{"compound": "C26H22O10", "space_group": "P-1", "method": "r2SCAN+rVV10", "calculated band gap [eV]": 2.77}
{"compound": "RbLaS2", "space_group": "R-3m", "method": "HSE06", "calculated band gap [eV]": 3.47, "observed": "RbLaS2 (R-3m): band gap = 3.84 eV (doped, band edge in photoluminescence excitation)"}
{"compound": "BiZnCrO5", "space_group": "P21/c", "method": "HSE06", "calculated band gap [eV]": 1.98}
{"compound": "RbSb(PO4)2", "space_group": "P-3", "method": "HSE06", "calculated band gap [eV]": 5.24}
{"compound": "ZrAl2 (zirconium dialuminide)", "space_group": "P6222", "method": "MS-B86bl", "calculated band gap [eV]": 0.00, "observed": "ZrAl2 (P63/mmc): band gap = 0 eV (a metal, no gap)"}
{"compound": "Mg3Pt3Al2", "space_group": "Immm", "system": "on the lattice of Mg3Pt3Zn2", "method": "MS1", "calculated band gap [eV]": 0.00}
{"compound": "Sc4HfCu", "space_group": "P4/mmm", "method": "WC", "calculated band gap [eV]": 0.00}
{"compound": "CsSmGeSe4", "space_group": "P212121", "system": "on the r2SCAN+rVV10 structure", "method": "PBEsol-1/2", "remark": "4f levels left out", "calculated band gap [eV]": 2.58, "observed": "band gap = 2.2 eV (orthorhombic)"}
{"compound": "GaBN2", "space_group": "P3m1", "system": "-2% biaxial strain in the (0001) plane", "method": "HSE06", "calculated band gap [eV]": 4.58}
{"compound": "Li2InAlSe2S2", "space_group": "C2", "method": "PBEsol+D3(BJ)", "calculated band gap [eV]": 1.79}
{"compound": "CuC2P3", "space_group": "Cmcm", "method": "rVV10", "calculated band gap [eV]": 0.00}
{"compound": "K3Ag3SbAs", "space_group": "R3m", "system": "at 4.5 GPa", "method": "rVV10", "calculated band gap [eV]": 0.80}
{"compound": "RbSeO2F", "space_group": "P21/m", "method": "HSE06", "calculated band gap [eV]": 4.96}
{"compound": "ScAuZnIn", "space_group": "F-43m", "system": "(110) surface, 11.7 Å film", "method": "r2SCAN+SOC", "calculated band gap [eV]": 0.00}
{"compound": "CuAl2SiBS7", "space_group": "P31", "method": "r²SCAN", "calculated band gap [eV]": 1.95}
{"compound": "SrCa4Ag5", "space_group": "P4/mmm", "system": "+1% biaxial strain in the (001) plane, other dimensions held", "method": "HISS", "calculated band gap [eV]": 0.00}